First-principles data

orthorhombic Ga3Ru2Li in Cmmm
functional: DFT (r2SCAN)
electron occupation of the 4d subshell per ruthenium atom: 7.6
occupied Ru 4d band center relative to the Fermi level: -2.40 eV
electron occupation of the 4s subshell per gallium atom: 1.0
occupied Ga 4s band center relative to the Fermi level: -7.51 eV
electron occupation of the 4p subshell per gallium atom: 2.1
occupied Ga 4p band center relative to the Fermi level: -4.02 eV

monoclinic C12H8BrFO in Cc
functional: r²SCAN+rVV10
O-site Vzz: 17.9 ×10²¹ V/m²
asymmetry parameter of the electric field gradient at O: 0.77
magnitude of e²qQ/h at the O site: 11.1 MHz
frequency of the uppermost O NQR line: 3.04 MHz
Br-site Vzz: 73.3 ×10²¹ V/m²
asymmetry parameter of the electric field gradient at Br: 0.07

hexagonal In3CuSc8 in P6_3mc
functional: DFT (r2SCAN)
DOS(EF): 0.74 per eV per atom

orthorhombic Zn2PtY in Cmcm
functional: DFT (r2SCAN)
electron occupation of the 4d subshell per yttrium atom: 2.4
occupied Y 4d band center relative to the Fermi level: -2.63 eV
electron occupation of the 5d subshell per platinum atom: 9.2
occupied Pt 5d band center relative to the Fermi level: -3.50 eV
electron occupation of the 3d subshell per zinc atom: 10
occupied Zn 3d band center relative to the Fermi level: -7.36 eV

La2Cu5Zn12 in R-3m
functional: DFT (r2SCAN)
La-site Vzz: -0.44 ×10²¹ V/m²
asymmetry parameter of the electric field gradient at La: 0.00
magnitude of e²qQ/h at the La site: 2.22 MHz
frequency of the uppermost La NQR line: 0.475 MHz

rhombohedral TeSe2 in R-3m, two-dimensional crystal, 3 layers
functional: r²SCAN+D3(BJ)
energy of cleavage: 0.34 J m⁻²

a-Hf19.2Al17O63.8
functional: r²SCAN+rVV10
remark: a learned potential made the glass
phonon heat capacity Cv(500 K) in the harmonic approximation: 0.442 J/(g K)
phonon heat capacity Cv(600 K) in the harmonic approximation: 0.460 J/(g K)

triclinic CdLiBO3 in P-1
functional: DFT (r2SCAN)
shortest B–O bond length: 1.37 Å
shortest Li–O bond length: 1.89 Å
shortest Cd–O bond length: 2.19 Å

orthorhombic SnZn5La2 in Cmcm
functional: DFT (r2SCAN)
median-to-maximum ratio of the plasma frequencies along the three principal axes: 0.75
solar absorptivity of a planar surface: 43 %
daylight transmittance at a film thickness of 10 nm: 21 %
−ε′/ε″ (800 nm): 0.00
800 nm reflectivity: 56 %
polarization contrast in reflectance at 800 nm: 9 points

L10 AuAg in P4/mmm
functional: DFT (r2SCAN)
elastic shear modulus: 29.0 GPa
Young's modulus E: 81.0 GPa
Poisson's coefficient ν: 0.39
mass per unit volume: 14.6 g/cm^3
bulk modulus of elasticity: 128 GPa
AU: 0.89

SrCaAg2 in Amm2
functional: DFT (r2SCAN)
unscreened plasma frequency: 4.49 eV
RMS Fermi velocity: 5.91 ×10⁵ m/s
bulk resistivity × electron mean free path: 16.1 ×10⁻¹⁶ Ω m²
smallest principal plasma frequency: 4.02 eV
largest intraband plasma frequency: 5.21 eV
electrical resistivity times electron mean free path (ρ·λ) for transport along the best axis: 12.8 ×10⁻¹⁶ Ω m²

triclinic Ge7Si9 in P1
functional: DFT (r2SCAN)
ΔE(VB1–VB2): 0.00 eV

a-AsTeSe (atomic ratio As:Te:Se = 13:39:48)
functional: r²SCAN+rVV10
remark: a learned potential made the glass
phonon heat capacity Cv(500 K) in the harmonic approximation: 0.253 J/(g K)
phonon heat capacity Cv(600 K) in the harmonic approximation: 0.254 J/(g K)

monoclinic RuNd2NaO6 in P2_1/c
functional: DFT (r2SCAN)
phonon cutoff frequency: 685 cm⁻¹
mean phonon frequency: 325 cm⁻¹
Debye characteristic temperature from the first moment of the phonon spectrum: 623 K
width of the largest phonon bandgap: 21 cm⁻¹
ZPE: 60.4 meV atom⁻¹
specific heat at constant volume at 298 K: 0.390 J/(g K)

orthorhombic FeNa5F8 in Cmmm
functional: r²SCAN+U
energy above the hull (EAH): 39 meV atom⁻¹
mass per unit volume: 2.73 g/cm^3

La impurity at the Co site of the CoSi2(001)/Si0.5Ge0.5(001) heterointerface, 0.81×10¹⁴ per cm²
functional: DFT (r2SCAN)
remark: another sort of site lies lower; the contact is strongly strained; an idealized interface; this method failed its lab check
bulk-to-interface segregation energy ΔE_seg (CoSi2 bulk reference): -1.34 eV

Fm-3m NaCl(110) on Pnma LaRhO3(100)
functional: r²SCAN+rVV10
W_sep: 1.01 J m⁻²
shortest interfacial contact distance: 2.11 Å
interfacial dipole energy: -1.71 eV

Na2CrOCl5 in Cm
functional: vdW-DF-cx
highest spin moment of any atom: 1.066 Bohr magnetons

trigonal YGdCBr2 in P3m1
functional: r²SCAN+rVV10
Gd-site Vzz: 0.76 ×10²¹ V/m²
asymmetry parameter of the electric field gradient at Gd: 0.00
magnitude of e²qQ/h at the Gd site: 23.3 MHz
frequency of the uppermost Gd NQR line: 11.7 MHz
Y-site Vzz: 0.61 ×10²¹ V/m²
asymmetry parameter of the electric field gradient at Y: 0.00

trigonal ScMnRbF6 in P312
functional: r²SCAN+U
shortest Sc–F bond length: 2.02 Å
shortest Mn–F bond length: 2.13 Å
shortest Rb–F bond length: 2.84 Å

monoclinic SnFeZnLaO6 in Pc
functional: r²SCAN+U
energy above the hull (EAH): 120 meV atom⁻¹
mass per unit volume: 6.39 g/cm^3
heat of formation with spin-orbit effects included: -2.245 eV/atom

CaLaSeS in R3m
functional: r²SCAN+rVV10
elastic shear modulus: 39.7 GPa
Young's modulus E: 99.8 GPa
Poisson's coefficient ν: 0.26
mass per unit volume: 4.74 g/cm^3
bulk modulus of elasticity: 68.1 GPa
AU: 1.3

Ti2Rh5Si in Pbam
functional: DFT (r2SCAN)
ε2 at 3 eV excluding the intraband (Drude) term: 35
ε2 at 5 eV excluding the intraband (Drude) term: 9.8

tetragonal AlCuOTe in P4/nmm
functional: DFT (r2SCAN)
median-to-maximum ratio of the plasma frequencies along the three principal axes: 1
solar absorptivity of a planar surface: 47 %
daylight transmittance at a film thickness of 10 nm: 49 %
−ε′/ε″ (633 nm): 0.00
633 nm reflectivity: 30 %
polarization contrast in reflectance at 633 nm: 6 points

orthorhombic InY2Mg in Immm
functional: HSEsol
DOS within ~0.4 eV of EF: 0.515 states/eV per atom

trigonal PtHfSSe3 in P3m1
functional: DFT (LDA)
lowest optical-branch frequency at the BZ center (negative for an imaginary mode): 30.11 cm⁻¹

cadmium diphosphide (100)/AlInN2(010) [wurtzite (10-10)]
functional: r²SCAN+rVV10
W_sep: 1.66 J m⁻²
shortest interfacial contact distance: 2.20 Å
interfacial dipole energy: -0.33 eV

half-Heusler SnPtTi, on the r2SCAN structure
functional: RPA
remark: from hcp Ti and white Sn
heat of formation: -0.91 eV/atom

polar orthorhombic HfO2 in Pca2_1, pair made of fluorine substituting for oxygen and magnesium substituting for hafnium
functional: DFT (r2SCAN)
binding energy of the complex (F(O)^{1+} + Mg(Hf)^{2-} -> (F(O)-Mg(Hf))^{1-}, energy released on pairing): 0.90 eV
binding energy of the complex (F(O)^{1-} + Mg(Hf)^{2-} -> (F(O)-Mg(Hf))^{3-}, energy released on pairing): 0.39 eV

monoclinic MgGeN2 in Cm, at 600 K
functional: DFT (r2SCAN)
lattice thermal conductivity along the a axis: 25 W/(m K)
lattice thermal conductivity along the b axis: 36 W/(m K)
κL along c: 22 W/(m K)

triclinic C14H6Mn2O6 in P-1, at 3 GPa
functional: HSE06+D3
a: 6.331 Å
lattice parameter b: 6.451 Å
c: 7.960 Å
mass per unit volume: 2.186 g/cm^3
average nearest-neighbour interatomic distance: 1.181 Å
minimum distance from H to its nearest neighbors: 1.072 Å
lab value: C14H6Mn2O6 (P-1): a = 6.764, b = 6.99, c = 8.232 Å (single crystal, 150 K, single-crystal X-ray diffraction, on the paper's own axes)

Ag, thin film exposing the (311) face, about 10 Å thick
functional: DFT-PBEsol
computed bandgap: 0.00 eV